compound & symmetry & case & theory & remark & result & lab value \\
\hline
LaYCu3 & Cmcm & - & r2SCAN meta-GGA & metallic, and in good metals electrons carry most of the heat & Pugh's ratio B/G 4.84; longitudinal sound velocity 3.70 km/s; S-wave velocity V_S 1.49 km/s; Debye velocity 1.69 km/s; Debye temperature 182 K; minimum lattice thermal conductivity 0.49 W/(m K) & - \\
Sc7CrW12O48 & P1 & - & r2SCAN meta-GGA & the magnetic order is undecided & maximum local moment m_max 2.36 μ_B; magnetization 0.03 T; energetic preference for ferromagnetism over the lowest-lying alternative ordering 0.0 meV per magnetic atom & - \\
AuZr2S4 & Fd-3m & 197Au Mössbauer spectrum & r2SCAN meta-GGA & - & quadrupole splitting ΔE_Q of Au 0.00 mm/s & - \\
V2RuB2 & Cmmm & - & r2SCAN meta-GGA & - & reflection dip wavelength λ_dip 510 nm; reflectance at the dip 56 % & - \\
GaSb/AlAs0.125P0.25Sb0.625 heterojunction on a (001) GaSb substrate & - & - & HSE06 with spin–orbit coupling & - & valence band offset E_v(GaSb) − E_v(AlAs0.125P0.25Sb0.625) 0.572 eV; calculated band gap E_g of GaSb 0.589 eV; calculated band gap E_g of AlAs0.125P0.25Sb0.625 1.170 eV & - \\
ScTiGa6 & P4/mmm & - & r2SCAN meta-GGA & - & interband imaginary permittivity ε″ at 3 eV 19; interband imaginary permittivity ε″ at 5 eV 12 & - \\
Sc2S3 & C2/m & interstitial Li, in the growth that favours it most & r2SCAN with HSE06 band edges & - & E_form (E_F at midgap) -0.95 eV & - \\
Rb2LiAuH6 & I4/mmm & - & r2SCAN meta-GGA & - & calculated energy band gap 2.84 eV & - \\
La3GaN & Pm-3m & - & r2SCAN+rVV10 & metallic, and in good metals electrons carry most of the heat & Pugh's ratio B/G 1.58; longitudinal sound velocity 4.54 km/s; S-wave velocity V_S 2.66 km/s; Debye velocity 2.95 km/s; Debye temperature 297 K; minimum lattice thermal conductivity 0.63 W/(m K) & - \\
cubic inverse Heusler Mn2RhSn & - & - & r2SCAN meta-GGA & - & magnetization 0.050 T; spin polarization P at the Fermi energy -21 % & Mn2RhSn (inverse tetragonal Heusler, I-4m2): saturation moment per atom 0.4925 μB (1.8 K, SQUID magnetometry) \\
Rb2Nb3Cl9 & C2/m & - & r2SCAN+rVV10 & - & mean force-constant self-term for Rb 32 N/m; mean force-constant self-term for Nb 299 N/m; mean force-constant self-term for Cl 93 N/m & - \\
BiSb3GeTe7 & P-3m1 & random solid solution & r2SCAN+rVV10 & - & mean atomic volume 32.2 Å³ per atom & - \\
BiGaSe3 & Ama2 & - & HSE06 with spin–orbit coupling & - & intrinsic carrier concentration n_i at T = 900 K 1.3e+16 cm^-3 & - \\
TlMnInBr6 & P-31c & - & r2SCAN+U+rVV10 & - & absolute value of the nuclear quadrupole coupling constant of bromine 156 MHz; highest Br NQR frequency 88.5 MHz & - \\
BPS4 (boron thiophosphate) & I222 & - & r2SCAN+rVV10 & - & enthalpy of formation -0.35 eV/atom & - \\
Cs2SiCl5F & I4mm & - & r2SCAN+rVV10 & - & calculated min. direct gap 4.16 eV & - \\